DFT results

Compound & Space group & measured & Method & Result \\
\hline
intermetallic ZrAl$_3$ & Pmmn & - & r²SCAN & plasma frequency 2.79 eV; root-mean-square Fermi velocity 4.15 ×10⁵ m/s; figure of merit ρ$_{0λ}$ 28.3 ×10⁻¹⁶ Ω m²; lowest free-carrier plasma energy 2.44 eV; ħω_p (max) 3.13 eV; figure of merit ρλ along the optimal transport axis 22.0 ×10⁻¹⁶ Ω m² \\
intermetallic Sr$_2$SnBi$_4$ & P$\bar{4}$m2 & - & r2SCAN+rVV10 & plasma frequency 4.33 eV; root-mean-square Fermi velocity 8.36 ×10⁵ m/s; figure of merit ρ$_{0λ}$ 30.6 ×10⁻¹⁶ Ω m²; lowest free-carrier plasma energy 0.91 eV; ħω_p (max) 5.26 eV; figure of merit ρλ along the optimal transport axis 22.0 ×10⁻¹⁶ Ω m² \\
Sc6TeSe5 & C2/m & - & r²SCAN & plasma frequency 3.45 eV; root-mean-square Fermi velocity 4.07 ×10⁵ m/s; figure of merit ρ$_{0λ}$ 18.1 ×10⁻¹⁶ Ω m²; lowest free-carrier plasma energy 2.66 eV; ħω_p (max) 3.80 eV; figure of merit ρλ along the optimal transport axis 15.2 ×10⁻¹⁶ Ω m² \\
Y4AsS3 & Pm-3m & - & r²SCAN & plasma frequency 5.61 eV; root-mean-square Fermi velocity 8.41 ×10⁵ m/s; figure of merit ρ$_{0λ}$ 13.4 ×10⁻¹⁶ Ω m² \\
Sr3Cu2Ga4 & C2/m & - & r²SCAN & plasma frequency 3.15 eV; root-mean-square Fermi velocity 4.37 ×10⁵ m/s; figure of merit ρ$_{0λ}$ 23.5 ×10⁻¹⁶ Ω m²; lowest free-carrier plasma energy 2.15 eV; ħω_p (max) 3.99 eV; figure of merit ρλ along the optimal transport axis 15.0 ×10⁻¹⁶ Ω m² \\
Y$_2$Pt$_9$Sb (yttrium platinum antimonide) & P4/mmm & - & r²SCAN & plasma frequency 3.03 eV; root-mean-square Fermi velocity 3.61 ×10⁵ m/s; figure of merit ρ$_{0λ}$ 22.4 ×10⁻¹⁶ Ω m²; lowest free-carrier plasma energy 2.88 eV; ħω_p (max) 3.10 eV; figure of merit ρλ along the optimal transport axis 21.9 ×10⁻¹⁶ Ω m² \\
Co$_2$PrB$_2$C & I4/mmm & - & r²SCAN & plasma frequency 3.22 eV; root-mean-square Fermi velocity 3.66 ×10⁵ m/s; figure of merit ρ$_{0λ}$ 18.5 ×10⁻¹⁶ Ω m²; lowest free-carrier plasma energy 2.16 eV; ħω_p (max) 3.64 eV; figure of merit ρλ along the optimal transport axis 14.2 ×10⁻¹⁶ Ω m² \\
NiIrSe$_4$ (nickel iridium selenide) & P2/m & - & r2SCAN+rVV10 & plasma frequency 3.17 eV; root-mean-square Fermi velocity 4.66 ×10⁵ m/s; figure of merit ρ$_{0λ}$ 24.8 ×10⁻¹⁶ Ω m²; lowest free-carrier plasma energy 2.06 eV; ħω_p (max) 3.91 eV; figure of merit ρλ along the optimal transport axis 17.8 ×10⁻¹⁶ Ω m² \\
TaNiTe$_5$ (tantalum nickel telluride) & Cmcm & plasma energy 3.97 eV (single crystal, along a, Drude-Lorentz fit to polarized infrared reflectance) & r2SCAN+rVV10 & plasma frequency 2.98 eV; root-mean-square Fermi velocity 6.13 ×10⁵ m/s; figure of merit ρ$_{0λ}$ 36.5 ×10⁻¹⁶ Ω m²; lowest free-carrier plasma energy 1.36 eV; ħω_p (max) 4.13 eV; figure of merit ρλ along the optimal transport axis 20.9 ×10⁻¹⁶ Ω m² \\
intermetallic MgTi$_4$Ru$_5$ & P4/mmm & - & r²SCAN & plasma frequency 4.78 eV; root-mean-square Fermi velocity 5.39 ×10⁵ m/s; figure of merit ρ$_{0λ}$ 13.0 ×10⁻¹⁶ Ω m²; lowest free-carrier plasma energy 4.77 eV; ħω_p (max) 4.78 eV; figure of merit ρλ along the optimal transport axis 12.6 ×10⁻¹⁶ Ω m² \\
Sn$_5$Sb$_4$Se & I4/mmm & - & r2SCAN+rVV10 & plasma frequency 6.73 eV; root-mean-square Fermi velocity 11.3 ×10⁵ m/s; figure of merit ρ$_{0λ}$ 13.1 ×10⁻¹⁶ Ω m²; lowest free-carrier plasma energy 6.17 eV; ħω_p (max) 6.99 eV; figure of merit ρλ along the optimal transport axis 12.1 ×10⁻¹⁶ Ω m² \\
intermetallic Mg$_4$Pt$_2$GaAl & P$\bar{6}$m2 & - & r²SCAN & plasma frequency 5.17 eV; root-mean-square Fermi velocity 8.09 ×10⁵ m/s; figure of merit ρ$_{0λ}$ 16.5 ×10⁻¹⁶ Ω m²; lowest free-carrier plasma energy 2.82 eV; ħω_p (max) 6.01 eV; figure of merit ρλ along the optimal transport axis 13.0 ×10⁻¹⁶ Ω m² \\
Y$_8$Ge$_3$BiTe$_4$ & R$\bar{3}$m & - & r2SCAN+rVV10 & plasma frequency 2.74 eV; root-mean-square Fermi velocity 7.01 ×10⁵ m/s; figure of merit ρ$_{0λ}$ 46.4 ×10⁻¹⁶ Ω m²; lowest free-carrier plasma energy 2.68 eV; ħω_p (max) 2.77 eV; figure of merit ρλ along the optimal transport axis 45.7 ×10⁻¹⁶ Ω m² \\
Pd$_2$RuTe$_2$ (palladium ruthenium telluride) & Ibam & - & r²SCAN & plasma frequency 2.60 eV; root-mean-square Fermi velocity 3.30 ×10⁵ m/s; figure of merit ρ$_{0λ}$ 26.5 ×10⁻¹⁶ Ω m²; lowest free-carrier plasma energy 2.35 eV; ħω_p (max) 2.99 eV; figure of merit ρλ along the optimal transport axis 22.3 ×10⁻¹⁶ Ω m² \\
Sc$_2$InAlC (scandium indium aluminum carbide) & P4/mmm & - & r²SCAN & plasma frequency 2.32 eV; root-mean-square Fermi velocity 5.40 ×10⁵ m/s; figure of merit ρ$_{0λ}$ 52.3 ×10⁻¹⁶ Ω m²; lowest free-carrier plasma energy 2.31 eV; ħω_p (max) 2.32 eV; figure of merit ρλ along the optimal transport axis 49.4 ×10⁻¹⁶ Ω m² \\
intermetallic Pd$_5$CuAu$_4$ & P4/mmm & - & r²SCAN & plasma frequency 6.35 eV; root-mean-square Fermi velocity 7.20 ×10⁵ m/s; figure of merit ρ$_{0λ}$ 9.80 ×10⁻¹⁶ Ω m²; lowest free-carrier plasma energy 5.63 eV; ħω_p (max) 6.68 eV; figure of merit ρλ along the optimal transport axis 8.40 ×10⁻¹⁶ Ω m² \\